Mn2As (Pnma); r2SCAN meta-GGA; Mn 3d projected DOS at the Fermi level (states/eV per Mn atom): 0.36; As 4s projected DOS at the Fermi level (states/eV per As atom): 0.005; As 4p projected DOS at the Fermi level (states/eV per As atom): 0.049
N4Th3 (I-43d, no. 220), (211) face; r2SCAN meta-GGA; surface energy γ: 1.3 J m⁻²
Sc4Cu3Al (P4/mmm); r2SCAN meta-GGA; hyperbolic bandwidth: 0.00 eV; mean imaginary dielectric constant ε₂ due to interband transitions at wavelengths of 800 to 2500 nm: 21
AuPdSn (F-43m, no. 216), lattice fixed to that of AuInSn; PBEsol+DMFT; long-time d-shell moment in the paramagnet (maximum over sites): 0.020 μB; largest instantaneous d-shell magnetic moment: 0.657 μB; quasiparticle mass renormalization: 1.021
Cu4GaIn (F-43m, no. 216); r2SCAN meta-GGA; copper 3d occupation number per atom: 9.7; occupied Cu 3d band center relative to the Fermi level: -3.07 eV; indium 5s occupation number per atom: 1.2; occupied In 5s band center relative to the Fermi level: -6.00 eV; indium 5p occupation number per atom: 2.4; occupied In 5p band center relative to the Fermi level: -4.16 eV
Co2RuZr6 (Immm, no. 71); r2SCAN meta-GGA; N(E_F): 0.92 per eV per atom
CaS4Sc2 (Pnma, no. 62), vacancy on the Sc sublattice, Wyckoff position 4c at (0.06, 0.25, 0.39), growth conditions giving the defect its lowest formation energy; r²SCAN with HSE06 band edges (remark: further charges may be stable); midgap formation energy: 1.71 eV
C2H2N8O3Pb (C2/c, no. 15); r²SCAN+rVV10; conduction-band effective mass: 2.70 m_e
Cd3SnS4 (I-42m), on the lattice of Cd3SnSe4; r2SCAN meta-GGA; lowest zone-center optical phonon frequency (negative if imaginary): 59.29 cm^-1; mean electronic dielectric constant ε_∞: 6.117; directionally averaged long-wavelength refractive index: 2.473
Mn2P (P4/nmm, no. 129); DFT (PBEsol) (remark: not the ground state); theoretical energy gap: 0.0 eV [measured: Mn2P (P-62m): band gap 0 eV (a metal, no gap)]
rosiaite-type CaO6Sb2; a hybrid's calculation of manganese's light (HSE06 ΔSCF on r²SCAN+U's structure, scaled to measurement); luminescence energy of divalent manganese: 2.503 eV
RbS2Tb (R-3m, no. 166), electrons; HSE06 hybrid DFT; peak τ-scaled power factor σS²/τ at 300 K: 12 ×10¹⁰ W/(m K² s); peak τ-scaled power factor σS²/τ at 600 K: 33 ×10¹⁰ W/(m K² s); peak τ-scaled power factor σS²/τ at 900 K: 58 ×10¹⁰ W/(m K² s)
AlIr2SbTa2 (I-42d, no. 122); r2SCAN meta-GGA; 11 component of the elastic stiffness tensor in Voigt notation: 300 GPa; 12 component of the elastic stiffness tensor in Voigt notation: 151 GPa; 13 component of the elastic stiffness tensor in Voigt notation: 149 GPa; 33 component of the elastic stiffness tensor in Voigt notation: 296 GPa; 44 component of the elastic stiffness tensor in Voigt notation: 97.5 GPa; 66 component of the elastic stiffness tensor in Voigt notation: 98.1 GPa
CsF8GaSn2 (P-1, no. 2); r2SCAN meta-GGA; shortest Ga–F distance: 1.89 Å; shortest Sn–F distance: 2.01 Å; shortest Cs–F distance: 2.92 Å
K7SrLu2B15O30 (R32); r2SCAN meta-GGA; electron density-of-states effective mass: 0.62 m_e; conduction band effective density of states N_c at 300 K: 1.2e+19 cm⁻³; energy difference between the first and second conduction bands: 0.97 eV; m_h: 4.4 m_e; valence band DOS mass: 9.7 m_e; 300 K effective density of valence-band states N_V: 7.6e+20 cm⁻³
AgNbRu (P63/mmc, no. 194), lattice fixed to that of NbCuAg; HSE06 hybrid DFT; near-Fermi-level density of states (DOS, window half-width ≈ 0.2 eV): 0.694 states/eV per atom